DFT results

1. RhCoSrO₆ (P1): r²SCAN+U mean combined spin moment of each Co atom and the polarization it induces 1 Bohr magnetons, mean combined spin moment of each Rh atom and the polarization it induces 3 Bohr magnetons
2. Ni₅GeAs₂ (Immm): r²SCAN plasma energy ħω_p 3.91 eV, Fermi velocity vF (rms) 3.40 ×10⁵ m/s, resistivity–mean free path product (ρλ) 12.5 ×10⁻¹⁶ Ω m², minimum plasma frequency 3.29 eV, largest principal plasma frequency 4.60 eV, resistivity–mean free path product along the best axis 9.54 ×10⁻¹⁶ Ω m²
3. Lu2FeC4 (Ibam): r²SCAN net magnetic moment μ 0.00 μB per atom
4. NICl (P2₁/c): r²SCAN+rVV10 nitrogen 2p occupation number per atom 3.0, centroid of the occupied N 2p PDOS (E_VBM = 0) -5.30 eV, iodine 5p occupation number per atom 4.6, centroid of the occupied I 5p PDOS (E_VBM = 0) -1.47 eV, chlorine 3p occupation number per atom 5.1, centroid of the occupied Cl 3p PDOS (E_VBM = 0) -3.22 eV
5. Ta₃S₅(011̄) slab (P1), top layer Ta, then 5 S: r²SCAN electron work function 3.86 eV
6. HfB (Cmcm): r²SCAN E_f -0.78 eV per atom [lab value: HfB (phase not stated): formation enthalpy -47 kcal/mol, or -1.02 eV/atom (298 K)]
7. hexagonal ZnS(101̄0) [4H polytype]/Sr₃As₄(110): r²SCAN+rVV10 with HSE06 band edges VBO (film − the substrate) -1.41 eV, CBO (film − the substrate) 0.90 eV
8. Zr₄LaSr₃AsO₁₁ (P2₁): r²SCAN volume 15.3 A^3/atom
9. Br (Cmce), pressure: 2 GPa: r²SCAN+D3(BJ) volume 27.9 A^3/atom [lab value: Br (Cmce) at ambient pressure: volume 32.57 Å³/atom (123 K, diffraction)]
10. Mn₂S₃O₁₂ (R3̄): r²SCAN+U shifted to the HSE06 gap calculated absorption threshold measured from the band-gap energy 0.01 eV, optical absorption edge at 10 μm⁻¹ (direct transitions only) 1.69 eV, direct optical absorption coefficient α at λ = 589 nm 0.00 per μm, maximum theoretical PV efficiency for a 0.5-micrometer-thick absorber (direct absorption only) 15.7 %
11. AlV₂C MAX phase (P6₃/mmc): LAK a 2.898 Å, lattice parameter c 13.219 Å [lab value: a = 2.914, c = 13.19 Å (211 MAX phase)]
12. Cu₄La₄O₄Se₃S (P4mm): r²SCAN wavenumber of the most intense Raman band 64 cm-1, percentage share of the strongest Raman line in the spectrum's area 33, Raman efficiency (strongest line) 1000 ×10⁻⁹ per cm per sr, Raman scattering efficiency dS/dΩ summed over all modes 3200 ×10⁻⁹ per cm per sr, ⟨ε∞⟩ 7.01
13. InPdNiSc (F4̄3m): r²SCAN incompressibility 132 GPa
14. Ti₂NpK₃O₈ (P3̄m1): r²SCAN+U magnetization 0.10 T
15. Si₃O₆At (C2/m): r²SCAN net magnetic moment μ 0.00 μB per atom
16. HgCa₂Br₆ (C2/m): HSE calculated band-gap energy 3.04 eV
17. CuGaTeS (I212121): r²SCAN calculated SOC-corrected minimum direct gap 0.59 eV
18. In6TeO12 (R-3), electrons: HSE06+SOC absolute Seebeck coefficient S(T = 300 K) at doping level N = 1e+18 cm⁻³ -304 μV/K, absolute Seebeck coefficient S(T = 300 K) at doping level N = 1e+19 cm⁻³ -128 μV/K, absolute Seebeck coefficient S(T = 300 K) at doping level N = 1e+20 cm⁻³ -33 μV/K
19. ReHf₂S₃Te₃ (P3m1): r²SCAN electronic DOS in a window of about ±0.2 eV centered on the Fermi energy 0.384 states/eV per atom
20. B₃ON₂F (P2₁2₁2₁): r²SCAN+rVV10 E_f -1.98 eV per atom
21. Co₁₆Y₄B₃C (P6̄m2): r²SCAN magnetization 0.69 T, spin polarization at EF -30 %
22. GaIrFe₂ (F4̄3m): r²SCAN N_3d(EF) of Fe in states/(eV·Fe atom) 0.78, N_5d(EF) of Ir in states/(eV·Ir atom) 0.52, N_4s(EF) of Ga in states/(eV·Ga atom) 0.026, N_4p(EF) of Ga in states/(eV·Ga atom) 0.18
23. PtCoO2 (R-3m), +3% uniaxial strain along [0001]: LDA volume 9.9 A^3/atom
24. IrTa₂S₆ (C2/m): r²SCAN+rVV10 unscreened Drude plasma energy 2.44 eV, minimum unscreened plasma energy over polarizations 0.32 eV, lowest plasmon energy 22.43 eV, solar absorptance of an opaque sample 65 %, visible transmittance T_vis at a film thickness of 10 nm 47 %, spectral width of the hyperbolic regime 0.75 eV
25. MgMn2O4 (Imma): r²SCAN+U average Bader volume of Mg 4.5 Å^3, average Bader volume of Mn 9.2 Å^3, average Bader volume of O 12.9 Å^3
26. InAgTe₂ (I4̄2d), Te(In): HSE ε(+/0) − Ev 0.41 eV, Ec − ε(+/0) 0.58 eV, ε(0/−) − Ev 0.62 eV, Ec − ε(0/−) 0.37 eV
27. RuMoNb₂ (Fm3̄m): mBEEF volume 15.9 A^3/atom
28. LiCaNiF6 (P-31c): r²SCAN+U hole effective mass in the ab plane 8.9 m₀
29. SnAuPd₂ (P4/mmm): GGA-PBEsol wavenumber of the lowest-lying optical phonon at the Brillouin zone centre (negative if imaginary) 57.92 cm-1
30. Ni₅Pd₄Fe₄ (I4/m): GGA-PBEsol a 9.351 Å, lattice parameter c 3.617 Å, ρ 9.896 g/cm³, nearest-neighbor distance averaged over all atoms 2.477 Å
31. bcc Ru: PBEsol+DMFT largest local d moment surviving at long times in the paramagnet 0.368 Bohr magnetons, largest instantaneous d-electron local moment 1.650 Bohr magnetons, m*/m_band 1.462
32. Zr₂MgH₆ (R3̄m): GGA-PBEsol incompressibility 103 GPa